| crystal | symmetry | case | functional | V/N [Å³ per atom] | measured |
|---|---|---|---|---|---|
| CdLiSb | #186 | - | r2SCAN+rVV10 | 24.0 | - |
| Cd2SbSe2I3 | R3m | - | r2SCAN meta-GGA | 32.9 | - |
| TiAl3 | Cmmm | - | PET-OMat-S (machine-learned potential) | 16.3 | - |
| layered hexagonal AlN | - | - | DFT (PBE) | 9.9 | AlN (P63mc): volume 10.43 Å³/atom (diffraction) |
| T′-CuEu₂O₄ | - | - | r2SCAN meta-GGA | 12.9 | - |
| W₂TaTi | #99 | - | DFT (PBE) | 16.7 | - |
| Sn₂FeNaF₁₁ | #12 | - | PBE+U | 14.6 | - |
| Hf2NS2 | R-3m | - | r2SCAN+rVV10 | 17.1 | - |
| ilmenite NbNaO₃ | - | - | DFT (PBEsol) | 12.8 | volume 12.83 Å³/atom (diffraction) |
| Co₁₃U₃B₂ | #191 | - | r2SCAN meta-GGA | 12.4 | - |
| cubic HgTe | #216 | - | DFT (PBEsol) | 34.6 | volume 33.85 Å³/atom (diffraction) |
| half-Heusler BiCoZr | - | - | DFT-LDA | 18.9 | - |
| C15 Pt₂La | - | - | DFT (PBE) | 20.2 | volume 19.63 Å³/atom (diffraction) |
| ScCo2Si2 | I4/mmm | - | DFT (PBEsol) | 13.3 | - |
| C₅H₃O₄ | #14 | - | r2SCAN meta-GGA | 11.2 | - |
| alpha-Sn | #227 | 1 GPa | DFT (PBE) | 35.9 | Sn (Fd-3m) at ambient pressure: volume 34.19 Å³/atom (diffraction) |
| MgCd₂S₃ | #119 | - | PET-MAD-S 1.6 (machine-learned potential) | 24.4 | - |
| Mn2In2O7 | Fd-3m | - | r2SCAN meta-GGA | 10.4 | - |
| Mn₂O₃ | #71 | - | r2SCAN meta-GGA | 10.6 | Mn2O3 (Ia-3): volume 10.43 Å³/atom (diffraction) |
| cubic perovskite MgKH₃ | - | - | r2SCAN meta-GGA | 12.7 | volume 13.04 Å³/atom (diffraction) |
| zinc-blende SiGe | - | - | r2SCAN+SOC | 21.4 | - |
| RhNa₃H₄ | #71 | - | r2SCAN meta-GGA | 12.5 | - |
| MnMgO₂ | #12 | - | MACE-MPA-0 (machine-learned potential) | 10.8 | - |
| Fe₄P₃O₁₅H₃ | #15 | - | r2SCAN+U | 10.6 | volume 10.47 Å³/atom (diffraction) |